Gd₂BeO₄ in No. 14 by a learned potential, harmonic, on a structure that the potential relaxed and DFT didn't → ratio of the lowest phonon gap's upper edge to its lower (1 if there is no gap) by a learned potential 1.05, zero-point energy by a learned potential 70.8 meV per atom, vibrational entropy at 298 K by a learned potential 134.4 J/(mol K)
YPd₂Be₅ in No. 187 by a learned potential, harmonic, on a structure that the potential relaxed and DFT didn't → ratio of the lowest phonon gap's upper edge to its lower (1 if there is no gap) by a learned potential 1.15, zero-point energy by a learned potential 61.0 meV per atom, vibrational entropy at 298 K by a learned potential 170.4 J/(mol K)
SmRhP in I41md by PBEsol, quasi-harmonic to first order, at constant pressure → heat capacity at constant pressure at 300 K by PBEsol 71.7 J/(mol K)
O3-NaScO₂ by PBEsol → entropy at 298.15 K 72.80 J/(mol K)
Gd(OH)3 in P63/m by harmonic phonons (r2SCAN, with PBEsol's Born charges) → ratio of the lowest phonon gap's upper edge to its lower (1 if there is no gap) by r2SCAN 4.66, top of the phonon spectrum by r2SCAN 3804 cm⁻¹, lowest optical phonon at Γ (negative if imaginary) by r2SCAN 113 cm⁻¹, harmonic heat capacity at 298 K by r2SCAN 111.3 J/(mol K)
GdCo₂B₆ in No. 71 by a learned potential, quasi-harmonic to first order, at constant pressure, on a structure that the potential relaxed and DFT didn't → heat capacity at constant pressure at 300 K by a learned potential 150.3 J/(mol K)
CaRh₂P₂ in No. 139 by PET-OMAD-S (machine-learned potential) → lowest optical phonon at the zone centre (negative if imaginary) 110.3 cm⁻¹, mean linear thermal expansion coefficient at 300 K 11.40 10⁻⁶/K, mean Grüneisen parameter at 300 K 1.954, heat capacity at constant pressure at 300 K 114.95 J/(mol K), entropy at 298.15 K 135.90 J/(mol K)
Mg2Ti2NbN5 in I41/a by a learned potential, quasi-harmonic to first order, at constant pressure, on a structure that the potential relaxed and DFT didn't → heat capacity at constant pressure at 300 K by a learned potential 185 J/(mol K)
Rh2Sb in Pnma, element: Sb by r2SCAN, harmonic → ratio of the lowest phonon gap's upper edge to its lower (1 if there is no gap) by r2SCAN 1, zero-point energy by r2SCAN 27.1 meV per atom, vibrational entropy at 298 K by r2SCAN 108.9 J/(mol K), mean frequency of Sb's vibrations by r2SCAN 155 cm⁻¹, mean force constant of Sb by r2SCAN 198 N/m, root-mean-square displacement of Sb along one axis at 0 K by r2SCAN 0.0336 Å
W by PET-OMAD-S (machine-learned potential) → mean linear thermal expansion coefficient at 300 K 5.204 10⁻⁶/K, mean Grüneisen parameter at 300 K 1.829, heat capacity at constant pressure at 300 K 24.00 J/(mol K), entropy at 298.15 K 33.83 J/(mol K); vs experimental value: linear thermal expansion coefficient 4.5 10⁻⁶/K (bcc, wire), Grüneisen parameter 1.54 (293 K), heat capacity 24.6 J/(mol K) (298 K), standard entropy 33.5 J/(mol K) (bcc, 298 K)
LiScAl₆ in No. 225 by PBE → mean linear thermal expansion coefficient at 300 K 16.04 10⁻⁶/K, mean Grüneisen parameter at 300 K 1.636, heat capacity at constant pressure at 300 K 185.36 J/(mol K), entropy at 298.15 K 200.16 J/(mol K)
rock-salt LiBr by PET-OMAD-S (machine-learned potential) → mean linear thermal expansion coefficient at 300 K 38.50 10⁻⁶/K, mean Grüneisen parameter at 300 K 1.739, heat capacity at constant pressure at 300 K 49.96 J/(mol K), entropy at 298.15 K 72.46 J/(mol K); vs experimental value: linear thermal expansion coefficient 50 10⁻⁶/K (NaCl type), Grüneisen parameter 1.88 (NaCl structure, 298 K, thermal expansion data), heat capacity 11.69 cal/(mol K) (298 K), standard entropy 74.3 J/(mol K) (298 K)
CaF2-type NiSi₂ by PBEsol → mean linear thermal expansion coefficient at 300 K 9.924 10⁻⁶/K, mean Grüneisen parameter at 300 K 1.688, heat capacity at constant pressure at 300 K 65.88 J/(mol K), entropy at 298.15 K 64.83 J/(mol K); vs experimental value: linear thermal expansion coefficient 12.06 10⁻⁶/K, standard entropy 65.3 J/(mol K) (298 K)
3C-AlN by PET-OMAD-S (machine-learned potential) → mean linear thermal expansion coefficient at 300 K 3.188 10⁻⁶/K, mean Grüneisen parameter at 300 K 0.762, heat capacity at constant pressure at 300 K 30.92 J/(mol K), entropy at 298.15 K 21.24 J/(mol K); vs experimental value: AlN (P63mc): linear thermal expansion coefficient 4.8 10⁻⁶/K (ceramic), heat capacity 30.2 J/(mol K) (300 K, tabulated as constant-volume specific heat); AlN (wurtzite, P63mc): standard entropy 20 J/(mol K) (298 K)
NiCu₂ in No. 71 by PBEsol → lowest optical phonon at the zone centre (negative if imaginary) 166.1 cm⁻¹, mean linear thermal expansion coefficient at 300 K 12.40 10⁻⁶/K, mean Grüneisen parameter at 300 K 1.951, heat capacity at constant pressure at 300 K 72.30 J/(mol K), entropy at 298.15 K 88.47 J/(mol K)
Si by PBE → mean linear thermal expansion coefficient at 300 K 2.894 10⁻⁶/K, mean Grüneisen parameter at 300 K 0.473, heat capacity at constant pressure at 300 K 20.08 J/(mol K), entropy at 298.15 K 19.53 J/(mol K); vs experimental value: linear thermal expansion coefficient 2.6 10⁻⁶/K (diamond structure, 298 K), Grüneisen parameter 0.44 (single crystal, 300 K), heat capacity 20 J/(mol K) (diamond, 300 K), standard entropy 18.7 J/(mol K) (298.2 K, heat capacity integration)
SrBrCl in No. 189 by PET-OMAD, quasi-harmonic to first order, at constant pressure (on a structure that the potential relaxed and DFT didn't) → heat capacity at constant pressure at 300 K by a learned potential 76.5 J/(mol K)
NdZn in No. 221 by PBEsol, quasi-harmonic to first order, at constant pressure → heat capacity at constant pressure at 300 K by PBEsol 51.2 J/(mol K)
CaPd5 in P6/mmm by PET-OMAD-S (machine-learned potential) → lowest optical phonon at the zone centre (negative if imaginary) 59.90 cm⁻¹, mean linear thermal expansion coefficient at 300 K 10.19 10⁻⁶/K, mean Grüneisen parameter at 300 K 1.811, heat capacity at constant pressure at 300 K 145.14 J/(mol K), entropy at 298.15 K 221.58 J/(mol K)
HoMgO₃ in No. 62, element: O by r2SCAN, harmonic → ratio of the lowest phonon gap's upper edge to its lower (1 if there is no gap) by r2SCAN 1, zero-point energy by r2SCAN 58.4 meV per atom, vibrational entropy at 298 K by r2SCAN 104.5 J/(mol K), mean frequency of O's phonons by r2SCAN 373 cm⁻¹, mean force constant of O by r2SCAN 143 N/m, root-mean-square displacement of O along one axis at 0 K by r2SCAN 0.0572 Å
Nb2GeB2 in P-6m2, element: Ge by a learned potential, harmonic, at constant volume, on a structure that the potential relaxed and DFT didn't → harmonic heat capacity at 298 K by a learned potential 94.5 J/(mol K)
rock-salt CsH by PBEsol (remark: doubtful) → mean linear thermal expansion coefficient at 300 K 35.94 10⁻⁶/K, mean Grüneisen parameter at 300 K 0.995, heat capacity at constant pressure at 300 K 41.36 J/(mol K), entropy at 298.15 K 72.26 J/(mol K); vs experimental value: heat capacity 40.6 J/(mol K) (298 K)
zinc-blende BAs, at p = 12 GPa by PET-OMAD-S (machine-learned potential) → mean linear thermal expansion coefficient at 300 K 2.665 10⁻⁶/K, mean Grüneisen parameter at 300 K 0.675, heat capacity at constant pressure at 300 K 32.98 J/(mol K), entropy at 298.15 K 31.38 J/(mol K); vs experimental value: BAs (F-43m) at ambient pressure: Grüneisen parameter 0.82 (295 K, from measured expansion), standard entropy 31.5 J/(mol K) (298 K); BAs (cubic, F-43m) at ambient pressure: linear thermal expansion coefficient 3.85 10⁻⁶/K (X-ray diffraction); BAs (zincblende, F-43m) at ambient pressure: heat capacity 34 J/(mol K) (300 K)
pyrochlore Y₂Ge₂O₇ in No. 227 by a learned potential, harmonic, at constant volume, on a structure that the potential relaxed and DFT didn't → harmonic heat capacity at 298 K by a learned potential 199 J/(mol K)